{"formula": "LiTl2CdBr5", "sg": "Cmc21", "xc": "r2SCAN+rVV10", "volume [Å³ per atom]": 29.5}
{"formula": "Ba6SrZnSn8O24", "sg": "Amm2", "xc": "r2SCANh", "volume [Å³ per atom]": 13.8}
{"formula": "YCu2Zn5", "sg": "Immm", "xc": "DFT (r2SCAN)", "volume [Å³ per atom]": 15.8}
{"formula": "O₅SbTa", "sg": "P4/n", "xc": "SevenNet-0 (machine-learned potential)", "volume [Å³ per atom]": 14.0}
{"formula": "AuCuSe₄", "sg": "P2/c", "xc": "DFT (r2SCAN)", "volume [Å³ per atom]": 22.1, "measured": "AuCuSe4 (P21/m): volume = 21.67 Å³/atom (diffraction)"}
{"formula": "YRh2Al2", "sg": "I4/mmm", "xc": "DFT (r2SCAN)", "volume [Å³ per atom]": 17.7}
{"formula": "PtRh₂Sc₃", "sg": "P4/mmm", "case": "under biaxial strain of -2% in the (001) plane", "xc": "PET-OMAD-S (machine-learned potential)", "volume [Å³ per atom]": 16.4}
{"formula": "Fe₅Te₄", "sg": "P4mm", "xc": "DFT (r2SCAN)", "volume [Å³ per atom]": 22.8}
{"formula": "Ba₂O₆SrW", "sg": "C2/m", "xc": "PET-MAD-S 1.6 (machine-learned potential)", "volume [Å³ per atom]": 15.8}
{"formula": "In₂Mg₃Ni₂", "sg": "R-3m", "xc": "DFT (PBEsol)", "volume [Å³ per atom]": 17.3}
{"formula": "CuN₃Ti₄", "sg": "P6₃/mmc", "xc": "DFT (r2SCAN)", "volume [Å³ per atom]": 10.9}
{"formula": "Ba₂BiH₂Mg₂Sb", "sg": "P2₁/m", "case": "2:2 superlattice", "xc": "DFT (PBEsol)", "volume [Å³ per atom]": 24.8}
{"formula": "Re3Pt12Cu", "sg": "P4/mmm", "xc": "DFT (r2SCAN)", "volume [Å³ per atom]": 14.9}
{"formula": "Co₃GeMg₂", "sg": "R-3m", "xc": "DFT (r2SCAN)", "volume [Å³ per atom]": 13.8}
{"formula": "CoF₆LiRh", "sg": "P4₂nm", "xc": "r2SCAN+U", "volume [Å³ per atom]": 11.2}
{"formula": "CoIKO₆", "sg": "P312", "xc": "DFT (r2SCAN)", "volume [Å³ per atom]": 14.4}
{"formula": "Nb₃Se₂", "sg": "I4/mmm", "xc": "rev-vdW-DF2", "volume [Å³ per atom]": 19.3}
{"formula": "CMgY₃", "sg": "Pm-3m", "case": "under uniaxial strain of +3% in the [110] direction", "xc": "DFT (PBEsol)", "volume [Å³ per atom]": 24.3}
{"formula": "PtAu2Al6", "sg": "I4/mcm", "xc": "DFT (r2SCAN)", "volume [Å³ per atom]": 16.9}
{"formula": "MAX-phase InNZr₂", "case": "under uniaxial strain of +1% in the [0001] direction", "xc": "r2SCAN+SOC", "volume [Å³ per atom]": 17.5}
{"formula": "Co2Fe3", "sg": "C2/m", "case": "+1.2% biaxial strain in the (001) plane", "xc": "N12", "volume [Å³ per atom]": 11.1}
{"formula": "Al₂As₆Ga₃Tl", "sg": "P3m1", "xc": "HISS", "volume [Å³ per atom]": 23.6}
{"formula": "C₇H₇BO₃", "sg": "Cc", "xc": "r2SCAN+rVV10", "volume [Å³ per atom]": 9.0, "measured": "volume = 9.60 Å³/atom (120 K, diffraction)"}
{"formula": "As₂SSe₂", "sg": "R-3m", "xc": "MACE-MPA-0+D3(BJ) (machine-learned potential)", "volume [Å³ per atom]": 22.2}
{"formula": "MgScSn₂", "sg": "P4/mmm", "xc": "DFT (r2SCAN)", "volume [Å³ per atom]": 22.7}
{"formula": "La₂MgNiO₅", "sg": "P2₁/m", "xc": "r2SCAN+U", "volume [Å³ per atom]": 13.7}
{"formula": "C₄PtZr₆", "sg": "Cmcm", "xc": "DFT (r2SCAN)", "volume [Å³ per atom]": 15.2}
{"formula": "NiAg4", "sg": "Immm", "xc": "r2SCAN+rVV10", "volume [Å³ per atom]": 15.6}
{"formula": "HfS₄W", "sg": "Cmm2", "xc": "r2SCAN+D3(BJ)", "volume [Å³ per atom]": 20.0}
{"formula": "ScNbFeAl3", "sg": "P63mc", "xc": "DFT (r2SCAN)", "volume [Å³ per atom]": 16.1}
{"formula": "FeGa", "sg": "Pm-3m", "xc": "HISS", "volume [Å³ per atom]": 14.2, "measured": "FeGa (R-3m): volume = 13.33 Å³/atom (diffraction)"}
{"formula": "AgCl₆Cs₂I", "sg": "I4/mmm", "xc": "r2SCAN+rVV10", "volume [Å³ per atom]": 32.6}